At the HSE06 level, InAlSb2 [P-4m2] (-1.6% biaxial strain in the (001) plane) shows a lattice constant a of 4.421 Å, a lattice constant c of 12.91 Å, a density of 5.072 g/cm³, a mean distance to the nearest neighbour of 2.720 Å, a shortest distance from Al to its first shell of neighbours of 2.674 Å and a longest distance from Al to its first shell of neighbours of 2.685 Å.
According to PBEsol, Mn at the Fe position (site 1 of 4) in Ni₆PtFe₇ [P4/mmm, tetragonal] (14.3% Mn doping) has a lattice constant a of 2.525 Å, a lattice constant c of 24.59 Å, a mean distance from the doped site to its 12 nearest neighbours of 2.537 Å and a change in volume per atom of -0.299 %.
According to r2SCAN, Ca at the Y position (site 2 of 3) in ZnY₅Mg₄ [P4/mmm, tetragonal] (10% Ca doping) has a lattice constant a of 3.760 Å, a lattice constant c of 19.04 Å, a mean distance from the doped site to its 14 nearest neighbours of 3.547 Å and a change in volume per atom of 0.949 %.
At the r2SCAN level, NiCo₂MoSi₅ [Cm, monoclinic] (+1% strain applied along the [001] axis) shows a lattice constant a of 12.73 Å, a lattice constant b of 3.790 Å, a lattice constant c of 5.469 Å, a density of 5.756 g/cm³, a mean distance to the nearest neighbour of 2.317 Å and a shortest distance from Ni to its first shell of neighbours of 2.308 Å.
At the PBE0 level, Au₃Ho [Pmmn, orthorhombic] shows a lattice constant a of 5.003 Å, a lattice constant b of 6.150 Å and a lattice constant c of 5.092 Å. As measured, it has a = 4.966, b = 6.06, c = 5.086 Å (diffraction, on the paper's own axes).
At the r2SCAN level, Al₅Ni₃Ru₂ [Cmmm, orthorhombic] shows a lattice constant a of 4.058 Å, a lattice constant b of 20.33 Å, a lattice constant c of 3.008 Å, a density of 6.869 g/cm³, a mean distance to the nearest neighbour of 2.488 Å and a shortest distance between two atoms of 2.462 Å.
According to PBEsol, Mn substituting for Cr (next to 3 Al and 9 Cr) in Cr5Al8 [R3m] (1 in 10) has a lattice constant a of 12.71 Å, a lattice constant c of 7.683 Å, a mean distance from the doped site to its 12 nearest neighbours of 2.472 Å and a change in volume per atom of -0.524 %.
According to r2SCAN, Cd at the Pd position (site 1 of 5) in Pd₁₄MgSb [P4/mmm, tetragonal] (1 of 28 replaced) has a lattice constant a of 5.629 Å, a lattice constant c of 7.770 Å, a mean distance from the doped site to its 12 nearest neighbours of 2.808 Å and a change in volume per atom of 0.853 %.